r²SCAN gives half-Heusler MgPdSb (space group F-43m) a mean linear thermal expansion at 300 K of 13.4 ppm/K, a mean linear thermal expansion from 300 to 1000 K of 14.0 ppm/K, a fully quasi harmonic thermal expansion at 300 K of 14.5 ppm/K, an electrons part of thermal expansion of 0.1 ppm/K, a mean Gruneisen parameter at 300 K of 1.86 and a thermal pressure at 300 K of 3.5 MPa/K.
r²SCAN gives BaSi4O9 (space group P321) a highest polar longitudinal frequency of 1105 cm-1.
r²SCAN gives CrP2Se6 (space group R3, no. 146) a bulk modulus of 16 GPa.
r²SCAN gives a (0 1 0)-oriented ordered FeGa0.25Al0.75 surface (space group Pmmm, no. 47) a surface energy of 1.81 J/m2.
r2SCAN+rVV10 gives Rb2CaCd2S4 (space group C2/m) a field gradient Vzz (Rb) of -1.31 ×10²¹ V/m², a field gradient's asymmetry (Rb) of 0.11, a quadrupole coupling size (Rb) of 4.22 MHz, a highest NQR line (Rb) of 2.12 MHz, a field gradient Vzz (Ca) of 4.01 ×10²¹ V/m² and a field gradient's asymmetry (Ca) of 0.25.
In experiments on CsI (Pm-3m), the band gap is 6.0 eV. G0W0 with spin-orbit coupling predicts that rock-salt caesium iodide has a theoretical band gap of 6.20 eV.
r2SCAN+rVV10 predicts that CaAg2PbCl8 (space group P2/m) has a net spin moment (with spin-orbit coupling) of 0.44 μB per formula unit.
r2SCAN+rVV10 gives C10H18Cu3N4O16P4 (space group P-1, no. 2) an energy above hull of 209 meV/atom, a cohesive energy of 4.67 eV/atom and a density of 2.56 g/cm³.
HSE06+D3(BJ) predicts that C14H8AuSb6O2 (space group P-1, no. 2) (at 3 GPa) has a volume of 12.6 Å³/atom.
r2SCAN+rVV10 predicts that CsCeCdS3 (space group Cmcm, no. 63) has an energy above hull of 0.0 meV/atom, a cohesive energy of 4.30 eV/atom and a density of 4.45 g/cm³.
r2SCAN+rVV10 with HSE06 band edges gives a Se vacancy defect in ordered ZnTe0.5Se0.5 (space group P3m1, no. 156) (in the growth that favours it most) a formation energy with Fermi level at valence band top (charge +2) of 1.04 eV, a formation energy with Fermi level at valence band top (charge +1) of 2.00 eV and a formation energy with Fermi level at valence band top (charge 0) of 2.10 eV.
r²SCAN predicts that a (1 1 -1)-oriented Sr2Pt2In surface (space group C2/c, no. 15) (In-terminated, with Sr beneath) has a surface energy of 0.78 J/m2.
HSE06 predicts that Ca2MnAsO6 (space group P21/m, no. 11) has a theoretical least direct gap of 2.84 eV.
r2SCAN+DMFT at 600 K with a fixed double counting predicts that Mn8Co (space group I4/mmm, no. 139) has a magnetic ions' share of the states at the poorer edge of the gap by DMFT, taken as 0 if there is no gap or a wide band sets it of 0.00 % and a mean lasting moment of the Mn atoms by DMFT of 3.04 μB.
r2SCAN+rVV10 with HSE06 band edges gives ZnF2(100) grown on TeO2(101) a valence offset (film less substrate) of -2.60 eV and a conduction offset (film less substrate) of -0.57 eV.
r²SCAN gives GdCuAl3 (space group I4mm, no. 107) a quadrupole coupling size (Cu) of 3.99 MHz and a highest NQR line (Cu) of 2.00 MHz.
r²SCAN gives Ca2HfS4 (space group Cmmm, no. 65) (at 300 K) a frequency below which heat is carried in 100 nm grains (50%) of 89 cm-1 and a frequency below which heat is carried in 100 nm grains (90%) of 193 cm-1.
HSE06 predicts that Pb2SnS3 (space group Immm) (+1% biaxial strain in the (010) plane) has a theoretical band gap of 0.44 eV.
HSE06 gives RbLiBiF6 (space group P-31c) a sizes of the largest moments within atomic spheres (Bi) of 0.15 μB and a sizes of the largest moments within atomic spheres (F) of 0.12 μB.
r2SCAN+rVV10 gives Ca2Ni (space group C2/m, no. 12) a volume of 27.4 Å³/atom.
MACE-MPA-0+D3(BJ) (machine-learned potential) predicts that Ba3Lu2O6 (space group I4/mmm) has a formation energy of -3.26 eV/atom.
r²SCAN gives Gd3YAl4O12 (space group Pm, no. 6) an electrons per atom (filled shells, Gd 5d) of 1.2, a band centre from the valence band top (filled shells, Gd 5d) of -2.58 eV, an electrons per atom (filled shells, Gd 4f) of 7.1, a band centre from the valence band top (filled shells, Gd 4f) of -2.17 eV, an electrons per atom (filled shells, Y 4d) of 1.2 and a band centre from the valence band top (filled shells, Y 4d) of -2.54 eV.
r2SCAN shifted to the HSE06 gap gives NiInCr4Se8 (space group F-43m) a direct absorption at 589 nm of 21 per μm and an efficiency of an ideal solar cell 0.5 μm thick by direct absorption of 29.7 %.
r2SCAN+rVV10 with HSE06 band edges predicts that CsGeI3(11-20) grown on BaSnO3(110) has a valence offset (film less substrate) of 2.12 eV and a conduction offset (film less substrate) of 0.600 eV.
r²SCAN gives MnPt2Cu5 (space group Pbam, no. 55) a resistivity times mean free path along worst axis of 16.5 ×10⁻¹⁶ Ω m².
r2SCAN+U predicts that Tl2MgV3F12 (space group C2/m, no. 12) has a volume of 15.6 Å³/atom.
As measured, Sc4C3 (I-43d) has a bulk modulus of 157 GPa. r²SCAN predicts that Sc4C3 (space group R-3m, no. 166) has a bulk modulus of 105 GPa.
r²SCAN predicts that ZnBeSe2 (space group Pmn21, no. 31) (at 600 K) has a lattice thermal conductivity within one 100 nm grain (a) of 5.5 W/(m K), a lattice thermal conductivity within one 100 nm grain (b) of 3.9 W/(m K) and a lattice thermal conductivity within one 100 nm grain (c) of 3.9 W/(m K).
r²SCAN predicts that Sr2CuSb (space group Fm-3m, no. 225) (on the lattice of Sr2AuSb) has a mean distance to the nearest neighbour of 3.416 Å and a mean distance from the Cu site to its 8 nearest neighbours of 3.416 Å.
the RPA on the spins' coupling (on r2SCAN+U's orbitals) gives BiNiO(AsO4) (space group P-1, no. 2) (remark: too small to rank the orders) a lead of parallel spins by the RPA of -3 meV per magnetic atom.
r2SCAN+rVV10 predicts that Ca4SbAsI2 (space group P2/m, no. 10) has an electron mass (at 16° from a) of 0.44 m_e, an electron mass (along b) of 0.46 m_e and an electron mass (at 16° from the normal to the ab plane) of 0.50 m_e.
r2SCAN + SOC predicts that Li2SrSbH (space group Cmcm) has a r2SCAN gap with the coupling of 1.33 eV.